formula & space group & system & functional & remark & result & experiment \\
\hline
Ti13O22 & P-1 & - & HSE06 & - & calculated minimum direct energy gap 1.43 eV & - \\
EuRbCl3 & R3c & - & HSE06 & - & calculated minimum direct energy gap 3.06 eV & - \\
pyrite-type SiN2 & - & - & HSE06 & - & calculated minimum direct energy gap 7.34 eV & - \\
RhSi3As2 & P1 & - & HSE06 & - & calculated minimum direct energy gap 1.31 eV; calculated SOC-corrected band gap 0.90 eV & - \\
Ca3Co2O7 & Cmc21 & - & HSE06 & - & calculated minimum direct energy gap 1.69 eV & - \\
RbBiS2 & R-3m & - & HSE06 & - & calculated minimum direct energy gap 2.46 eV; calculated SOC-corrected band gap 1.49 eV & band gap = 1.36 eV (300 K, thermal gap) \\
Bi6MoO12 & R-3 & - & HSE06 & - & calculated minimum direct energy gap 2.98 eV & - \\
S24AsI3 & R3m & - & HSE06 & - & calculated minimum direct energy gap 3.23 eV; calculated SOC-corrected band gap 2.90 eV; calculated Eg^dir (with SOC) 3.15 eV & band gap = 2.31 eV \\
TiRb4SiAs4 & I222 & - & HSE06 & - & calculated minimum direct energy gap 1.41 eV; calculated SOC-corrected band gap 1.36 eV & - \\
Al2Na2Se3 & C2/m & - & HSE06 & - & calculated minimum direct energy gap 2.78 eV; calculated SOC-corrected band gap 2.60 eV & - \\
TiInCuSe3 & Cmcm & - & HSE06 & - & calculated minimum direct energy gap 0.21 eV; calculated SOC-corrected band gap 0.15 eV; calculated Eg^dir (with SOC) 0.20 eV & - \\
Tm2SmRb3S6 & C2/m & - & HSE06 & 4f levels left out & calculated minimum direct energy gap 3.60 eV & - \\
K2MnZr2Se6 & C2/m & - & HSE06 & - & calculated minimum direct energy gap 1.82 eV & - \\
BiPS4 & Ibca & - & HSE06 & - & calculated minimum direct energy gap 2.29 eV; calculated SOC-corrected band gap 1.87 eV; calculated Eg^dir (with SOC) 1.87 eV & - \\
Co2SiO4 & Imma & - & HSE06 & - & calculated minimum direct energy gap 3.91 eV; crystal density 5.05 g/cm^3; energy above the convex hull of competing phases 34 meV/atom & density = 5.044 g/cm³ (β, wadsleyite type, X-ray density) \\
Na2CdIrCl8 & P2/m & - & r2SCAN+rVV10 & - & calculated minimum direct energy gap 0.28 eV & - \\
TiAlYO5 & Pbam & - & r2SCAN & - & calculated minimum direct energy gap 3.99 eV & - \\
Fe2NiCl6 & Pnnm & - & r2SCAN+U+rVV10 & - & calculated minimum direct energy gap 2.33 eV & - \\
GeBr3Cl & Pmn2_1 & - & HSE06 & - & calculated minimum direct energy gap 4.42 eV; calculated SOC-corrected band gap 4.33 eV & - \\
Lu2TeO6 & Aea2 & no spin & r2SCAN & - & calculated minimum direct energy gap 1.43 eV & - \\
LiNa2Br3 & Immm & - & HSE06 & - & calculated minimum direct energy gap 5.63 eV; calculated SOC-corrected band gap 5.45 eV; calculated Eg^dir (with SOC) 5.45 eV & - \\
BiIn2BaSb & P2/m & - & r2SCAN+rVV10 & - & calculated minimum direct energy gap 0.10 eV & - \\
AuNa3O2 & P4_2/mnm & - & HSE06 & - & calculated minimum direct energy gap 3.00 eV; calculated SOC-corrected band gap 2.92 eV; calculated Eg^dir (with SOC) 2.92 eV & - \\
PdCs2F5 & P4/mmm & - & HSE06 & - & calculated minimum direct energy gap 3.01 eV & - \\
C8H14 & P2_1/c & - & HSE06 & - & calculated minimum direct energy gap 6.02 eV; calculated SOC-corrected band gap 5.84 eV & - \\
YBi3S6 & P21/m & - & HSE06 & - & calculated minimum direct energy gap 2.00 eV; calculated SOC-corrected band gap 1.21 eV; calculated Eg^dir (with SOC) 1.39 eV & - \\
Cu2SnV3P6O24 & P1 & - & HSE06 & - & calculated minimum direct energy gap 0.36 eV; calculated SOC-corrected band gap 0.36 eV & - \\
BaCaGeO4 & Pnma & - & HSE06 & - & calculated minimum direct energy gap 5.54 eV; calculated SOC-corrected band gap 5.53 eV & - \\
UNaICl4 & C2/m & - & HSE06 & - & calculated minimum direct energy gap 3.00 eV & - \\
TiHfF6 & R-3m & - & r2SCAN+U & - & calculated minimum direct energy gap 2.06 eV; calculated SOC-corrected band gap 1.88 eV & - \\
C12H14ClNO2S & P-1 & - & HSE06 & - & calculated minimum direct energy gap 4.11 eV; calculated SOC-corrected band gap 4.02 eV & - \\
InAg2TlTe4 & I-4 & - & HSE06 & - & calculated minimum direct energy gap 0.47 eV; calculated SOC-corrected band gap 0.22 eV; calculated Eg^dir (with SOC) 0.22 eV & - \\